Computed values

PW91 predicts that WFeZn2 [No. 123] has a calculated band gap of 0.00 eV.

DFT-PBE gives B1 zinc(II) oxide a calculated band gap of 0.76 eV. Experimentally, ZnO (phase not stated) has a band gap of 3.2 eV (near room temperature).

HSEsol gives Li3AuS2 [Ibam] a calculated band gap of 2.58 eV.

hybrid DFT (HSE06) predicts that vanadium antimonate (VSbO4) [No. 5] has a calculated band gap of 2.68 eV.

HSE06@PBE gives C [Fd-3m] (at 12 GPa) a calculated band gap of 5.36 eV. When C (diamond, Fd-3m) at ambient pressure is measured, the band gap is 5.5 eV.

hybrid DFT (HSE06) gives Tl3Ge2F11 [No. 139] a calculated band gap of 6.18 eV.

DFT-PBE gives LuScP2O8 [No. 119] a calculated band gap of 4.29 eV.

hybrid DFT (HSE06) gives KBa2NPo [No. 123] a calculated band gap of 0.00 eV.

DFT (r2SCAN) predicts that NbCoAl [No. 63] has a calculated band gap of 0.00 eV.

DFT (r2SCAN) predicts that SrPdIn4 [No. 63] has a calculated band gap of 0.00 eV.

r2SCAN+U predicts that Na2CrCl4 [No. 14] has a calculated band gap of 1.88 eV.

PW91 gives indium monotelluride-II a calculated band gap of 0.00 eV. When InTe (tetragonal TlSe-type, I4/mcm) is measured, the band gap is 0.4 eV (77 K, scanning tunnelling spectroscopy).

GW (G0W0@PBEsol) predicts that zinc-blende InP [F-43m] has a calculated band gap of 1.16 eV. Measurements on InP (F-43m) find a band gap of 1.35 eV (sphalerite, at Γ).

hybrid DFT (HSE06) gives Mg3Br4Cl2 [No. 15] a calculated band gap of 5.89 eV.

hybrid DFT (HSE06) gives Cs2SiH2Cl4 [I4/mmm] a calculated band gap of 5.59 eV.

hybrid DFT (HSE06) predicts that zinc-blende AlAs [F-43m] has a calculated band gap of 2.09 eV. Measurements on it find a band gap of 2.17 eV (300 K, indirect).